Calculated properties

As measured, PrRu4P12 (Im-3) has a bulk modulus of 207 GPa (filled skutterudite). PBEsol, Reuss's bound at 300 K, on the crystal relaxed again in that predicts that PrRu4P12 [Im-3] has a bulk elastic modulus of 174 GPa.
r2SCAN meta-GGA predicts that Ba2Mg2SiGe [Pmc21] has a bulk elastic modulus of 32 GPa.
r2SCAN meta-GGA gives MoGaAl [P1] a bulk elastic modulus of 155 GPa.
r2SCAN meta-GGA gives Ag7PS6 [P2_13] a bulk elastic modulus of 49 GPa.
r2SCAN meta-GGA predicts that Co2ZnGa5 [P4_2/m] has a bulk elastic modulus of 113 GPa.
r2SCAN meta-GGA gives HfMn26Co27 [Pm-3m] a bulk elastic modulus of 201 GPa.
Experiment gives Fe3Al2Si3 (P-1) a bulk modulus of 152 GPa (polycrystal, 98% dense, ultrasonic sound velocities). r2SCAN meta-GGA gives Fe3Al2Si3 [P-1] a bulk elastic modulus of 187 GPa.
r2SCAN meta-GGA gives TiMnRuGe [I-4m2] a bulk elastic modulus of 169 GPa.
r²SCAN+rVV10 predicts that YIn2Bi [P4/mmm] has a bulk elastic modulus of 59 GPa.
r²SCAN+U gives V7O13 [P1] a bulk elastic modulus of 197 GPa.
r2SCAN meta-GGA gives Mg4Cu2Ga3 [C2/m] a bulk elastic modulus of 64 GPa.
SevenNet-l3i5 (machine-learned potential) gives LaPtZnAl2 [I4mm] a bulk elastic modulus of 84 GPa.
DFT (PBEsol) gives Ag2CdPbS4 [I-42m] a bulk elastic modulus of 59 GPa.
r2SCAN meta-GGA gives monoclinic Cr3Se4 a bulk elastic modulus of 70 GPa.
r2SCAN meta-GGA gives Sr5Al5Bi [P-6m2] a bulk elastic modulus of 37 GPa.
r2SCAN meta-GGA predicts that Mn4Co2GeSi [P-4m2] has a bulk elastic modulus of 136 GPa.
PET-OMat-S (machine-learned potential) predicts that Zr3TiNb2Sn2Pb [Amm2] has a bulk elastic modulus of 119 GPa.
r2SCAN meta-GGA gives Sr5Mg4Ag [P4/mmm] a bulk elastic modulus of 22 GPa.
r2SCAN meta-GGA gives BiSc2IrO8 [Cmmm] a bulk elastic modulus of 180 GPa.
r2SCAN meta-GGA gives Y3Co3Ru [Cmcm] a bulk elastic modulus of 95 GPa.
r²SCAN+rVV10 predicts that Cd3Ga2S6 [R3] has a bulk elastic modulus of 43 GPa.
r²SCAN+rVV10 predicts that LiBiS2 [I4_1/amd] has a bulk elastic modulus of 56 GPa.
r2SCAN meta-GGA gives Y2Cu2Zn [Immm] a bulk elastic modulus of 79 GPa.
r2SCAN meta-GGA predicts that HfTi3N [Pmn2_1] has a bulk elastic modulus of 143 GPa.
EAM (force field) gives TaAg3 [Fm-3m] a bulk elastic modulus of 115 GPa.
PET-OMAD-S (machine-learned potential) gives PtAg3 [P63/mmc] (started as P63/mmc) a bulk elastic modulus of 126 GPa.
r2SCAN meta-GGA gives ScTiSn [P4/nmm] a bulk elastic modulus of 88 GPa.
PET-OMat-S (machine-learned potential) gives InGaAlAs3 [Pmm2] a bulk elastic modulus of 58 GPa.
r2SCAN meta-GGA gives Zr5MnFe4 [P4/mmm] a bulk elastic modulus of 110 GPa.
r²SCAN+U gives thortveitite-type manganese pyroarsenate a bulk elastic modulus of 112 GPa.
r²SCAN+rVV10 predicts that AsTe3 [Cmmm] has a bulk elastic modulus of 63 GPa.
r2SCAN meta-GGA gives MoRhIr6 [P-6m2] a bulk elastic modulus of 357 GPa.